Crystal, Space group, System, Method, Result, experiment
F3 O3 Tl3 W1, "R3, #146", under 8 GPa, DFT-r2SCAN, volume per atom 15.9 Å³ per atom, -
Al2 Cu1 Ga1 Mo2, "I4/mmm, #139", -, PET-OMat-S (machine-learned potential), wavenumber of the lowest-lying optical phonon at the Brillouin zone centre (negative if imaginary) -37.47 cm-1, -
rock-salt CoO, Fm-3m, -, vdW-DF2, volume per atom 10.3 Å³ per atom, volume 9.68 Å³/atom (diffraction)
In2Se3-tet/ZrSeS van der Waals heterostructure, -, -, HSE06 with r²SCAN's spin-orbit shift, calculated band gap E_g of ZrSeS 1.376 eV; calculated band gap E_g of In2Se3-tet 1.504 eV, -
NpAlGa, P6/mmm, P6/mmm order with 20% unlike pairs, DFT-HSE06, electronic DOS in a window of about ±0.4 eV centered on the Fermi energy 0.531 states/eV per atom; spin polarisation near the Fermi level 15.89 %; largest atomic spin magnetic moment 3.837 μ_B, -
Sc2MgAu3, P4/mmm, -, DFT-r2SCAN, ΔH_f -0.79 eV atom⁻¹, -
Rh3 Sb1, "I4/mmm, #139", -, DFT-PBEsol, wavenumber of the lowest-lying optical phonon at the Brillouin zone centre (negative if imaginary) 121.0 cm-1, -
Cs8P2S, Immm, -, r²SCAN+rVV10, electron effective mass m_n* (density of states) 0.39 m0; effective density of states in the conduction band at 300 K 6.2e+18 per cm³; E_CB2 − E_CB1 0.67 eV; effective mass of a hole (m*_h) 1.5 m0; hole density-of-states effective mass 2.6 m0; N_v at 300 K 1e+20 per cm³, -